{"formula": "hexagonal SrNiO3", "sg": "No. 194", "case": "+1.6% (11-20) biaxial strain", "xc": "PET-MAD-S 1.6 (machine-learned potential)", "cell volume per atom [Å³ per atom]": 12.2}
{"formula": "Ag2FeCuSb2O8", "sg": "No. 81", "xc": "HSE06 hybrid DFT", "remark": "doubtful: it relaxed to a cell whose proportions differ from the given one's by over 8%", "cell volume per atom [Å³ per atom]": 16.0}
{"formula": "terbium nickel carbide TbNiC2", "sg": "No. 38", "xc": "DFT (PBEsol)", "cell volume per atom [Å³ per atom]": 11.8}
{"formula": "cadmium mercury oxide Cd5HgO6", "sg": "No. 12", "xc": "HSE06 hybrid DFT", "cell volume per atom [Å³ per atom]": 13.2}
{"formula": "La2Rh2Ir3B4", "sg": "Fmmm", "xc": "r2SCAN meta-GGA", "cell volume per atom [Å³ per atom]": 14.4}
{"formula": "sodium palladium protactinium sulfide Na2Pd2PaS4", "sg": "No. 12", "xc": "r2SCAN meta-GGA", "cell volume per atom [Å³ per atom]": 20.5}
{"formula": "Sn4SbP2", "sg": "No. 166", "xc": "r2SCAN+rVV10", "cell volume per atom [Å³ per atom]": 24.9}
{"formula": "orthorhombic FeSi2", "case": "NM calculation", "lab value": "FeSi2 (Cmce): volume 12.54 Å³/atom (diffraction)", "xc": "r2SCAN meta-GGA", "cell volume per atom [Å³ per atom]": 12.2}